Values from experiment

Experiments find that GdMg (Pm-3m, 2 atoms per cell, diffraction) has a unit cell volume of 55.92 Å³.